* AuGaHfO3 in P-1, No. 2: DFT-r2SCAN volume 13.2 Å³/atom
* HoP3O9 in Cc, No. 9: DFT-r2SCAN volume 14.6 Å³/atom
* MgGa3Ru4(BO3)8 in R-3, No. 148: DFT-r2SCAN volume 8.9 Å³/atom
* KLiCrO4 in I-4, No. 82, (001) in-plane biaxial strain of +1%: DFT-PBEsol volume 17.5 Å³/atom; vs experiment: unstrained KLiCrO4 (Pna21): volume = 15.01 Å³/atom (diffraction)
* Au2HfAl in Fm-3m, No. 225: revTPSS volume 17.5 Å³/atom
* La2Rh3Ge in R-3m: DFT-PBEsol volume 18.4 Å³/atom
* Y3BiSb2 in P-3m1, No. 164: r²SCAN+rVV10 volume 30.1 Å³/atom
* TaCo2Zn in Fm-3m, No. 225: DFT-r2SCAN volume 12.9 Å³/atom
* Hf6Pd16Ga7 in Fm-3m, No. 225: DFT-r2SCAN volume 16.0 Å³/atom
* Be2SeS in Pmc21: DFT-HSE06 volume 15.6 Å³/atom
* HfTi2Mo2N5 in R3m, No. 160: DFT-r2SCAN volume 10.1 Å³/atom
* LaVON2 in P1: DFT-r2SCAN volume 12.1 Å³/atom
* NaFeO(SeO3) in P212121, No. 19: r²SCAN+U+rVV10 volume 12.7 Å³/atom
* Ni2HfGe2 in I4/mmm, No. 139: HSE12s+SOC volume 14.4 Å³/atom
* BaMgTe2 in I-42d, No. 122: HSE06+D3 volume 34.3 Å³/atom
* Zr2PdAl2 in P4/mbm, No. 127: EAM (force field) volume 19.4 Å³/atom
* Hf2PdCu in P4/mmm: WC volume 17.1 Å³/atom
* PdGaF7 in P21/c, No. 14: r²SCAN+rVV10 volume 11.6 Å³/atom
* titanite-type CaGe2O5 in C2/c, No. 15: PET-OMat-S (machine-learned potential) volume 11.9 Å³/atom; vs experiment: CaGe2O5 (P1): volume = 11.28 Å³/atom (diffraction)
* carbon bisulfide (CS2) in Cmce, No. 64: rVV10 volume 24.6 Å³/atom
* EuIrGa2 in Cmcm, No. 63: DFT-r2SCAN volume 20.0 Å³/atom
* metallic silver (Ag) in C2221, No. 20: DFT-r2SCAN volume 17.5 Å³/atom; vs experiment: Ag (Fm-3m): volume = 17.06 Å³/atom (diffraction)
* TaGeP in P4/nmm, No. 129: DFT-r2SCAN volume 15.9 Å³/atom
* Y6Au5Zn in Cmmm, No. 65: DFT-r2SCAN volume 23.0 Å³/atom
* La2AsSe in P4/mmm, No. 123: PET-OMat-S (machine-learned potential) volume 29.0 Å³/atom
* Sr2Cu2CoO7 in P1, No. 1: r²SCAN+U volume 12.6 Å³/atom
* Sr2InBiO2Te3 in Cm: DFT-HSE06 volume 28.3 Å³/atom
* Al3In4N4P3 in Imm2, No. 44: rev-vdW-DF2 volume 17.4 Å³/atom
* chromium disilicide (CrSi2) in I4/mmm, No. 139: optB88-vdW volume 12.1 Å³/atom; vs experiment: CrSi2 (P6422): volume = 12.02 Å³/atom (diffraction)
* Nb3Cr3N in Fd-3m, No. 227: DFT-r2SCAN volume 13.4 Å³/atom
* Mo3SSe4Te in Cm, -2.4% biaxial strain in the (100) plane: DFT (LDA) volume 19.6 Å³/atom
* MgNi3Rh3P4 in P-6m2, No. 187: DFT-r2SCAN volume 12.8 Å³/atom